Computed values

SnAuAs (P3m1) / LDA / density of states within about 0.2 eV of the Fermi level 0.449 states/eV per atom
Sc3Ti5N8 (R-3m), (10-11) surface, ending in half a plane of Sc2Ti2 over 4 N / r2SCAN / mean surface energy 3.22 J/m² / mean tensile surface stress averaged over directions 0.0 N/m
CaBiPuO6 (P-31c) / r2SCAN+U / volume 15.2 Å³ per atom
In₂SbP (001) (P4̄m2), Sb-terminated, with In beneath / r2SCAN+rVV10 / work function 5.42 eV
ZnIrBe₂O₆ (R3̄) / PBEsol / density of states within about 0.2 eV of the Fermi level 0.586 states/eV per atom / spin polarisation near the Fermi level -15.54 % / largest spin moment on one atom 0.558 μB
P63/mmc WSe2(0001) on P-3m1 SrMg2Sb2(10-11), fit 2 / r2SCAN+rVV10 with HSE06 band edges / valence offset (film less substrate) -1.14 eV / conduction offset (film less substrate) -1.02 eV
BaY2O4 (Pnma), interstitial Y / DD-RSH-CAM (remark: further charges may be stable) / transition level above valence band (+3/+2) 5.33 eV / transition level below conduction band (+3/+2) 0.83 eV / transition level above valence band (+2/+1) 5.47 eV / transition level below conduction band (+2/+1) 0.69 eV
Ga₂CoF₉ (C2/m) / r2SCAN+U / electrons per atom (filled shells, Co 3d) 6.6 / band centre from the valence band top (filled shells, Co 3d) -4.45 eV / electrons per atom (filled shells, Ga 4s) 0.4 / band centre from the valence band top (filled shells, Ga 4s) -6.14 eV / electrons per atom (filled shells, Ga 4p) 0.5 / band centre from the valence band top (filled shells, Ga 4p) -3.61 eV
Bi₂Sr₃O (010) (Cmcm), Sr-terminated, with Bi beneath / r2SCAN+rVV10 / work function 2.76 eV
MoTa₂ (I4/mmm) / r2SCAN / bulk modulus 223 GPa
IrFe₈ (I4/mmm) / r2SCAN / volume 12.2 Å³ per atom
Ba2CuGe2O7 (P-421m) / PBEsol / energy of formation -2.07 eV per atom
orthorhombic AlYO₃, antisite Y on the Al sublattice, in the growth environment that most promotes this defect / r2SCAN with HSE06 band edges (remark: further charges may be stable) / formation energy with Fermi level at valence band top (charge +1) 1.87 eV / formation energy with Fermi level at valence band top (charge 0) 2.77 eV / formation energy with Fermi level at valence band top (charge -1) 9.43 eV / formation energy with Fermi level at valence band top (charge -2) 16.36 eV / formation energy with Fermi level at valence band top (charge -3) 23.48 eV / formation energy with Fermi level at valence band top (charge -4) 30.46 eV
AuNi₂La₆ (Immm) / r2SCAN / nearest neighbours (Ni–Ni) 2.66 Å / nearest neighbours (La–Ni) 2.73 Å / nearest neighbours (La–Au) 3.05 Å
VTiO₄ (P2₁) / r2SCAN+U / shear modulus 100 GPa / Young's modulus 261 GPa
SnW₃Nb₂ (Cmmm) / PET-OMat-S (machine-learned potential) / volume 17.5 Å³ per atom
ZnCaSrN₂ (I4mm) / r2SCAN / electron mass (in the ab plane) 0.96 m_e / electron mass (along c) 1.1 m_e
Pd₃MgBa₂Sb₄ (P4̄m2) / r2SCAN+rVV10 / reflectance (450 nm) 35 % / reflectance (550 nm) 31 % / reflectance (633 nm) 33 % / reflectance (650 nm) 35 %
WTeSe (P6̄m2) / r2SCAN+rVV10 and r2SCAN / largest shear thickness coupling k2 0.0 % / largest clamped film e31f 0.06 C/m² / largest harvesting figure 0.02 GPa
C₁₈H₁₅AgN₄O₄ (P1̄) / r2SCAN+rVV10 / elastic constant (C11) 39.5 GPa / elastic constant (C12) 18.9 GPa / elastic constant (C13) 11.1 GPa / elastic constant (C22) 19.3 GPa / elastic constant (C23) 8.5 GPa / elastic constant (C33) 24.4 GPa
ZnAuGe (F4̄3m) / r2SCAN / permittivity at 633 nm (ε1) -0.78 / permittivity at 633 nm (ε2) 14
Tl2SrI8 (C2/m) / r2SCAN+rVV10 / mean Bader basin volume (Tl) 26.8 Å³ / mean Bader basin volume (Sr) 20.7 Å³ / mean Bader basin volume (I) 53.8 Å³
SnZnBeGeP₄ (I4̄) / r2SCAN / volume 19.9 Å³ per atom
ZnGaInO₄ (P2/m), Mg replacing Zn next to a vacant Zn site, ordered alloy / HSE06 / metastable transition level above valence band (-1/-2) 1.11 eV / metastable transition level below conduction band (-1/-2) 1.87 eV
MgBiO₂F (P4mm) / r2SCAN+rVV10 / rms displacement at 298 K (Bi, c) 0.088 Å / rms displacement at 298 K (Bi, perpendicular to c) 0.078 Å / rms displacement at 298 K (Mg, c) 0.095 Å / rms displacement at 298 K (Mg, perpendicular to c) 0.077 Å / rms displacement at 298 K (O, c) 0.111 Å / rms displacement at 298 K (O, perpendicular to c) 0.077 Å
PbSb2O6-type SrSb₂O₆ / HSE06 / calculated least direct gap 5.06 eV / calculated band gap with spin-orbit coupling 4.83 eV [measured: band gap 5.0 eV (powder, optical)]
YFrO₂ (112̄0) (P6₃/mmc), 8.9 Å thin film / BEEF-vdW (remark: doubtful: it includes the strain energy of another functional's geometry) / surface energy 0.52 J/m²
non-crystalline Zr₀.₇La₀.₃OxNy (N/(N+O) = 0.2) / r2SCAN+rVV10 (remark: a learned potential made the glass; this method failed its lab check; its conductivities tend to be low) / Allen-Feldman thermal conductivity at 300 K 0.859 W/(m K) / thermal diffusivity at 300 K 0.373 mm²/s
Mg3Bi (Pm-3m) / r2SCAN / elastic constant (C11) 55.7 GPa / elastic constant (C12) 36.6 GPa / elastic constant (C44) 17.6 GPa
Pt₃Ni₂O₈ (C2/m) / r2SCAN+U / elastic constant (C46) -10.7 GPa
GaHf₄C₂Se (P6̄m2) / r2SCAN / bulk modulus 157 GPa
beta-V₂N, dilute Sb impurity / r2SCAN (remark: it replaces V; with a chemical potential of -0.57 eV for the replaced atom) / heat of solution from its element 4.55 eV